Calculated properties

## Ga4MgPt2Sr (Amm2)
DFT (r2SCAN) results
E_above_hull: 104 meV atom⁻¹
cohesive energy: 3.94 eV per atom
electronic DOS g(E_F): 0.31 per eV per atom
bare linear specific-heat coefficient γ_b: 5.76 mJ/(mol K²)
ρ: 8.59 g/cm^3
formation energy with SOC: -0.652 eV per atom

## CuAuNiSn2 (P3m1)
PBEsol+DMFT results
linear specific heat coefficient γ: 4.245 mJ/(mol K²)

## beta-tungsten
Eliashberg theory (on r2SCAN's linear response, with PBEsol's spin-orbit correction) results
γ (r2SCAN, with SOC correction if any): 0.84 mJ/(mol K²)
anisotropic Eliashberg T_c (r2SCAN, with any spin-orbit correction): 0.0 K
electron-phonon coupling parameter λ_el-ph: 0.25
isotropic Eliashberg T_c (r2SCAN, SOC-corrected where applicable): 0.0 K
electron–phonon coupling constant times mean square phonon energy (r2SCAN, including any spin–orbit correction): 94 meV²
Allen-Dynes logarithmic average frequency ω_ln (r2SCAN, any SOC correction included): 18.0 meV
experiment: W (Im-3m): Sommerfeld coefficient = 1.01 mJ/(mol K²) (from 0.35 to 25 K, from the heat capacity), electron–phonon coupling constant = 0.28 (bulk value)

## InPd2Pt9 (P4/mmm)
DFT (r2SCAN) results
E_above_hull: 8 meV atom⁻¹
cohesive energy: 5.31 eV per atom
electronic DOS g(E_F): 1.36 per eV per atom
bare linear specific-heat coefficient γ_b: 38.5 mJ/(mol K²)
ρ: 18.61 g/cm^3
formation energy with SOC: -0.153 eV per atom

## V2AlC MAX phase (P63/mmc), -3% uniaxial strain along [11-20]
PBEsol+DMFT results
linear specific heat coefficient γ: 7.124 mJ/(mol K²)
experiment: unstrained V2AlC (MAX phase, P63/mmc): Sommerfeld coefficient = 9.08 mJ/(mol K²) (low-temperature heat capacity)

## CuIrSc2 (Fm-3m)
DFT (r2SCAN) results
E_above_hull: 0.0 meV atom⁻¹
cohesive energy: 5.51 eV per atom
electronic DOS g(E_F): 0.52 per eV per atom
bare linear specific-heat coefficient γ_b: 4.92 mJ/(mol K²)
ρ: 8.58 g/cm^3
formation energy with SOC: -0.736 eV per atom

## CuGa2Pt6 (P42/mnm)
DFT (r2SCAN) results
E_above_hull: 59 meV atom⁻¹
cohesive energy: 5.25 eV per atom
electronic DOS g(E_F): 0.61 per eV per atom
bare linear specific-heat coefficient γ_b: 12.96 mJ/(mol K²)
ρ: 17.38 g/cm^3
formation energy with SOC: -0.370 eV per atom

## L12 In3Yb
DFT (r2SCAN) results
E_above_hull: 0.0 meV atom⁻¹
cohesive energy: 2.79 eV per atom
electronic DOS g(E_F): 0.40 per eV per atom
bare linear specific-heat coefficient γ_b: 3.76 mJ/(mol K²)
ρ: 8.80 g/cm^3
formation energy with SOC: -0.492 eV per atom

## In12La4Ni (Im-3m)
DFT (r2SCAN) results
E_above_hull: 1 meV atom⁻¹
cohesive energy: 3.47 eV per atom
electronic DOS g(E_F): 0.26 per eV per atom
bare linear specific-heat coefficient γ_b: 10.4 mJ/(mol K²)
ρ: 7.59 g/cm^3

## Sr2NiPd3Sn4 (P-4m2)
DFT (r2SCAN) results
E_above_hull: 18 meV atom⁻¹
cohesive energy: 4.01 eV per atom
electronic DOS g(E_F): 0.49 per eV per atom
bare linear specific-heat coefficient γ_b: 11.6 mJ/(mol K²)
ρ: 7.51 g/cm^3
formation energy with SOC: -0.646 eV per atom

## CoNi4Pt7 (P-1)
DFT (r2SCAN) results
E_above_hull: 45 meV atom⁻¹
cohesive energy: 5.35 eV per atom
electronic DOS g(E_F): 0.91 per eV per atom
bare linear specific-heat coefficient γ_b: 25.8 mJ/(mol K²)
ρ: 16.84 g/cm^3
formation energy with SOC: -0.084 eV per atom

## RhGeO4 (Cmmm), +2% uniaxial strain along [010]
PBEsol+DMFT results
linear specific heat coefficient γ: 14.502 mJ/(mol K²)